r2SCAN+rVV10 predicts that C12H12CuN4O4 (C2/c, no. 15) has a ΔE_hull of 189 meV/atom, an energy of cohesion of 5.00 eV per atom and a mass per unit volume of 1.83 g/cc.
r²SCAN gives BaCs2O7P2 (P21/c, no. 14) a ΔE_hull of 0.0 meV/atom, an energy of cohesion of 5.21 eV per atom and a mass per unit volume of 4.25 g/cc.
r2SCAN+rVV10 predicts that CeHo2K2S6 (C2/m, no. 12) (remark: 4f levels left out) has a ΔE_hull of 40 meV/atom and a mass per unit volume of 4.03 g/cc.
r2SCAN+rVV10 predicts that K4AuHCl2 (P2/m) has a ΔE_hull of 67 meV/atom, an energy of cohesion of 2.78 eV per atom, a mass per unit volume of 2.90 g/cc and a formation enthalpy with spin-orbit coupling of -1.204 eV per atom.
r²SCAN gives Np3O12RhTl2 (P1, no. 1) a ΔE_hull of 76 meV/atom, an energy of cohesion of 5.42 eV per atom, a mass per unit volume of 7.38 g/cc and a formation enthalpy with spin-orbit coupling of -2.286 eV per atom.
r²SCAN predicts that Ac2OsO6 (P21/c) has a ΔE_hull of 6 meV/atom, an energy of cohesion of 6.21 eV per atom, a mass per unit volume of 8.59 g/cc and a formation enthalpy with spin-orbit coupling of -2.635 eV per atom.
r²SCAN gives orthorhombic AlHoO3 (remark: 4f levels left out) a ΔE_hull of 0.0 meV/atom and a mass per unit volume of 7.92 g/cc.
r²SCAN predicts that CeLi2Se3 (C2/m, no. 12) has a ΔE_hull of 33 meV/atom, an energy of cohesion of 4.09 eV per atom and a mass per unit volume of 4.68 g/cc.
r2SCAN+rVV10 gives C18H14Cl2PdSe2 (P-1) a ΔE_hull of 177 meV/atom, an energy of cohesion of 4.99 eV per atom and a mass per unit volume of 2.24 g/cc.
r2SCAN+rVV10 predicts that Rb2Pt3Se4 (Fmmm) has a ΔE_hull of 15 meV/atom, an energy of cohesion of 4.19 eV per atom, a mass per unit volume of 7.42 g/cc and a formation enthalpy with spin-orbit coupling of -0.738 eV per atom.
r²SCAN gives MnS4Zn3 (P3m1, no. 156) a ΔE_hull of 10 meV/atom, an energy of cohesion of 3.44 eV per atom and a mass per unit volume of 3.93 g/cc.
r2SCAN+rVV10 predicts that Br6GdIn2Na (C2, no. 5) has a ΔE_hull of 66 meV/atom, an energy of cohesion of 3.41 eV per atom and a mass per unit volume of 4.12 g/cc.
r2SCAN+rVV10 gives CsCaYI6 (P-31c) a ΔE_hull of 39 meV/atom, an energy of cohesion of 3.50 eV per atom, a mass per unit volume of 3.84 g/cc and a formation enthalpy with spin-orbit coupling of -1.697 eV per atom.
r²SCAN predicts that F3Rh (Pnma, no. 62) has a ΔE_hull of 16 meV/atom, an energy of cohesion of 3.81 eV per atom and a mass per unit volume of 5.49 g/cc.
r2SCAN+U predicts that F11KPu2 (Ibam, no. 72) has a ΔE_hull of 0.0 meV/atom and a mass per unit volume of 4.45 g/cc.
r²SCAN predicts that KNpO8V2 (C2/m, no. 12) has a ΔE_hull of 24 meV/atom, an energy of cohesion of 5.85 eV per atom, a mass per unit volume of 3.98 g/cc and a formation enthalpy with spin-orbit coupling of -2.755 eV per atom.
r2SCAN+rVV10 gives C10H16N6S (P-1) a ΔE_hull of 222 meV/atom, an energy of cohesion of 4.46 eV per atom and a mass per unit volume of 1.45 g/cc.
r²SCAN gives BiF5Rb2 (Pnma, no. 62) a ΔE_hull of 0.0 meV/atom, an energy of cohesion of 3.85 eV per atom, a mass per unit volume of 5.31 g/cc and a formation enthalpy with spin-orbit coupling of -2.752 eV per atom.
r²SCAN gives AcO2SeY (P4mm, no. 99) a ΔE_hull of 18 meV/atom, an energy of cohesion of 6.55 eV per atom, a mass per unit volume of 6.26 g/cc and a formation enthalpy with spin-orbit coupling of -3.372 eV per atom.
r2SCAN+U gives Cl6NaRbU (P-31c, no. 163) a ΔE_hull of 0.0 meV/atom and a mass per unit volume of 2.99 g/cc.
r²SCAN predicts that O5Sb2 (C2/c, no. 15) has a ΔE_hull of 0.0 meV/atom, an energy of cohesion of 4.17 eV per atom, a mass per unit volume of 6.65 g/cc and a formation enthalpy with spin-orbit coupling of -1.403 eV per atom. Experiment gives it a cohesive energy of 4.2 eV per atom, a density of 6.7 g/cm³ and a formation enthalpy of -971.9 kJ/mol (298 K, Barin thermochemical tables).
r2SCAN+rVV10 gives AgCl6Rb3Tl2 (C2/m, no. 12) a ΔE_hull of 53 meV/atom, an energy of cohesion of 3.13 eV per atom, a mass per unit volume of 4.39 g/cc and a formation enthalpy with spin-orbit coupling of -1.579 eV per atom.
r²SCAN predicts that SrPaNb2O8 (I-4) has a ΔE_hull of 56 meV/atom, an energy of cohesion of 6.91 eV per atom, a mass per unit volume of 6.44 g/cc and a formation enthalpy with spin-orbit coupling of -3.266 eV per atom.
r2SCAN+rVV10 gives CaI4Pb (C2/m, no. 12) a ΔE_hull of 1 meV/atom, an energy of cohesion of 3.15 eV per atom, a mass per unit volume of 5.05 g/cc and a formation enthalpy with spin-orbit coupling of -1.236 eV per atom.
r²SCAN gives CdO7S2 (P21/c, no. 14) a ΔE_hull of 0.0 meV/atom, an energy of cohesion of 4.10 eV per atom and a mass per unit volume of 3.42 g/cc.
r²SCAN predicts that Na2P2Si (Ibam, no. 72) has a ΔE_hull of 0.0 meV/atom, an energy of cohesion of 3.24 eV per atom and a mass per unit volume of 2.08 g/cc.
r2SCAN+U+rVV10 predicts that Cl2O2ScV (Pmm2, no. 25) has a ΔE_hull of 28 meV/atom and a mass per unit volume of 3.16 g/cc.
r²SCAN gives GaMnO6Tl2 (P1, no. 1) a ΔE_hull of 98 meV/atom, an energy of cohesion of 4.11 eV per atom, a mass per unit volume of 9.05 g/cc and a formation enthalpy with spin-orbit coupling of -1.366 eV per atom.
r2SCAN+rVV10 predicts that Cl4I2NbRb2 (Fmmm, no. 69) has a ΔE_hull of 17 meV/atom, an energy of cohesion of 3.53 eV per atom, a mass per unit volume of 3.72 g/cc and a formation enthalpy with spin-orbit coupling of -1.683 eV per atom.
r2SCAN+rVV10 predicts that C13H23ClO (P21, no. 4) has a ΔE_hull of 74 meV/atom, an energy of cohesion of 4.38 eV per atom and a mass per unit volume of 1.28 g/cc.
r2SCAN+rVV10 predicts that BaFNaSe (P4/nmm, no. 129) has a ΔE_hull of 35 meV/atom, an energy of cohesion of 4.39 eV per atom and a mass per unit volume of 4.50 g/cc.
r²SCAN gives KGa(PO4)F (Pna21) a ΔE_hull of 0.0 meV/atom, an energy of cohesion of 4.97 eV per atom and a mass per unit volume of 3.53 g/cc.